DFT results

CsCa(CO3)F [P-62m]; r²SCAN; max. polar LO freq.: 1531 cm-1
Ta(110) [Im-3m]/MoS2(0001) [R3m]; r2SCAN+rVV10 with HSE06 band edges (remark: this method failed a lab check: a barrier's change between two metals on one substrate); φ_Bn: 0.70 eV; φ_Bp: 0.71 eV
ZrCuAg [P-6m2]; r²SCAN; average net Bader charge per Zr atom: 1.27 e; average net Bader charge per Cu atom: -0.50 e; average net Bader charge per Ag atom: -0.77 e
TiMnRuGe [I-4m2]; r²SCAN; Ge-site V_zz: 3.91 ×10²¹ V/m²; quadrupole asymmetry parameter for germanium: 0.00; absolute value of the nuclear quadrupole coupling constant of germanium: 18.5 MHz; frequency of the uppermost Ge NQR line: 3.09 MHz
Al5TaTi2 [Pmm2]; GGA-PBEsol; ΔH_f: -0.4 eV atom⁻¹
InThH [Cmcm]; r²SCAN; absolute value of the nuclear quadrupole coupling constant of indium: 71.9 MHz; frequency of the uppermost In NQR line: 11.9 MHz; H-site V_zz: -0.16 ×10²¹ V/m²; quadrupole asymmetry parameter for hydrogen: 0.88; absolute value of the nuclear quadrupole coupling constant of hydrogen: 0.011 MHz; frequency of the uppermost H NQR line: 0.011 MHz
WCuBa2O6 [I4/mmm]; HSE; computed VBM–CBM gap: 3.7 eV
In0.378Al0.622As [F-43m], random alloy; HSE; E_c(X) − E_VBM: 2.06 eV
Sr3Al3N5 [P-1]; r²SCAN; minimum Al–N interatomic distance: 1.87 Å; minimum Sr–N interatomic distance: 2.48 Å
C20H30Cl2O2P2Pt [P-1]; r2SCAN+rVV10; B/G ratio: 2.04; longitudinal wave speed c_L: 3.01 km/s; shear wave velocity: 1.64 km/s; average speed of sound: 1.83 km/s; Debye temperature (Θ_D): 257 K; minimum lattice thermal conductivity: 0.78 W/(m·K)
Na4YbSi2Te6 [C2]; r2SCAN+rVV10; Yb 5d electron count per atom (filled states): 1.6; Yb 4f electron count per atom (filled states): 13.9; band center ε_4f − E_VBM of occupied Yb states: -0.02 eV; Si 3p electron count per atom (filled states): 2.5; Te 5s electron count per atom (filled states): 1.7; band center ε_5s − E_VBM of occupied Te states: -12.00 eV
MnNa2Cl4 [Pbam]; r2SCAN+U; second-order elastic constant C11: 52.0 GPa; second-order elastic constant C12: 23.0 GPa; second-order elastic constant C13: 16.9 GPa; second-order elastic constant C22: 39.4 GPa; second-order elastic constant C23: 21.5 GPa; second-order elastic constant C33: 54.2 GPa
NdNaTe2 [R-3m]; r2SCAN+rVV10; ΔH_f: -1.6 eV atom⁻¹
Bi3CmRu4O14 [R-3m]; r²SCAN; Bi 6s electron count per atom (filled states): 1.8; band center ε_6s − E_F of occupied Bi states: -9.62 eV; Bi 6p electron count per atom (filled states): 1.3; band center ε_6p − E_F of occupied Bi states: -5.35 eV; Cm 6d orbital occupancy per atom: 1.1; centre of gravity of the filled curium 6d states with respect to the Fermi energy: -5.28 eV
TiMgO3 [Cmcm]; r2SCAN+D3(BJ) (remark: without LO-TO splitting); highest Γ-point phonon frequency: 727 cm-1; vs measured: TiMgO3 (R-3): highest zone-centre phonon = 714 cm⁻¹ (powder, 293 K, Raman spectroscopy)
Bi2GaHf6 [P-62m]; PBEsol + spin-orbit coupling; room-temperature resistivity: 53 micro-ohm cm